DFT-PBEsol run on rhombohedral CY2 (space group R-3m), external pressure of 6 GPa finished: lattice constant a = 3.482 Å, lattice constant c = 17.58 Å, density = 5.120 g/cm³, mean distance to the nearest neighbour = 2.412 Å, shortest distance from C to its first shell of neighbours = 2.412 Å, longest distance from C to its first shell of neighbours = 2.412 Å [lab value: CY2 (R-3m) at ambient pressure: a = 3.616, c = 17.965 Å]
DFT-PBEsol run on otavite (CdCO3) (space group R-3c), at 3 GPa finished: lattice constant a = 4.944 Å, lattice constant c = 15.81 Å, density = 5.133 g/cm³, mean distance to the nearest neighbour = 1.488 Å, shortest distance from Cd to its first shell of neighbours = 2.273 Å, longest distance from Cd to its first shell of neighbours = 2.273 Å [lab value: CdCO3 (R-3c) at ambient pressure: a = 4.92, c = 16.296 Å (X-ray powder diffraction); CdCO3 (otavite, R-3c) at ambient pressure: density 5 g/cm³]
DFT-PBEsol run on TiAl2 (space group Cmcm) finished: lattice constant a = 3.939 Å, lattice constant b = 12.83 Å, lattice constant c = 3.760 Å, density = 3.560 g/cm³, mean distance to the nearest neighbour = 2.723 Å [lab value: TiAl2 (I41/amd): density 3.512 g/cm³ (X-ray density)]
DFT-PBEsol run on antifluorite Na2O, external pressure of 2.5 GPa finished: lattice constant a = 5.445 Å, density = 2.551 g/cm³, mean distance to the nearest neighbour = 2.358 Å, shortest distance from Na to its first shell of neighbours = 2.358 Å, longest distance from Na to its first shell of neighbours = 2.358 Å, change in volume = -4.511 % [lab value: Na2O (Fm-3m) at ambient pressure: density 2.36 g/cm³; Na2O (cF12, Fm-3m) at ambient pressure: a = 5.56 Å]
DFT-PBEsol run on NaTl-type LiZn (space group Fd-3m) finished: lattice constant a = 6.059 Å, density = 4.319 g/cm³, mean distance to the nearest neighbour = 2.624 Å, shortest distance from Li to its first shell of neighbours = 2.624 Å, longest distance from Li to its first shell of neighbours = 2.624 Å [lab value: a = 6.22 Å (δ'', cF16)]
DFT-PBE run on rutile O2V, +2.4% biaxial strain parallel to (001) finished: lattice constant a = 4.696 Å, lattice constant c = 2.801 Å, density = 4.460 g/cm³, mean distance to the nearest neighbour = 1.923 Å, shortest distance from O to its first shell of neighbours = 1.923 Å, longest distance from O to its first shell of neighbours = 2.003 Å [lab value: unstrained O2V (rutile, P42/mnm): a = 4.554, c = 2.856 Å (high-temperature metallic phase); unstrained O2V (tetragonal, P42/mnm): density 4.65 g/cm³ (theoretical density)]
DFT-r2SCAN run on monoclinic N2TaZr (space group C2/m) finished: lattice constant a = 12.26 Å, lattice constant b = 3.064 Å, lattice constant c = 5.328 Å, density = 11.04 g/cm³, mean distance to the nearest neighbour = 2.221 Å, β of the conventional cell = 115.6 °
DFT-PBEsol run on monoclinic Mg4O6SnZn (space group P2/m), external pressure of 4 GPa finished: lattice constant a = 5.297 Å, lattice constant b = 3.030 Å, lattice constant c = 7.703 Å, density = 5.069 g/cm³, mean distance to the nearest neighbour = 2.107 Å, shortest distance from O to its first shell of neighbours = 2.027 Å
DFT-PBEsol run on orthorhombic AlAs3GaIn (space group Imm2) finished: lattice constant a = 4.101 Å, lattice constant b = 4.108 Å, lattice constant c = 17.46 Å, density = 4.927 g/cm³, mean distance to the nearest neighbour = 2.491 Å, shortest distance between two atoms = 2.465 Å
DFT-PBE run on beta-Ga2Se3 (space group Cc), Si atom occupying a Ga lattice site (site 1 of 2), 25% Si doping finished: lattice constant a = 6.803 Å, lattice constant b = 11.89 Å, lattice constant c = 6.746 Å, mean distance from the doped site to its 4 nearest neighbours = 2.380 Å, change in volume per atom = 2.361 %
DFT-PBEsol run on Al2BAs3 (space group I-4m2) finished: lattice constant a = 3.767 Å, lattice constant c = 16.62 Å, density = 4.078 g/cm³, mean distance to the nearest neighbour = 2.301 Å, shortest distance from B to its first shell of neighbours = 2.194 Å, longest distance from B to its first shell of neighbours = 2.194 Å
DFT-PBEsol run on cubic C (space group Fd-3m), external pressure of 16 GPa finished: lattice constant a = 3.514 Å, density = 3.676 g/cm³, mean distance to the nearest neighbour = 1.522 Å, shortest distance from C to its first shell of neighbours = 1.522 Å, longest distance from C to its first shell of neighbours = 1.522 Å, change in volume = -3.293 % [lab value: C (cubic, Fd-3m) at ambient pressure: density 3.51 g/cm³; C (diamond, Fd-3m): a = 3.567 Å (298 K, recovered after high-pressure laser heating, powder XRD)]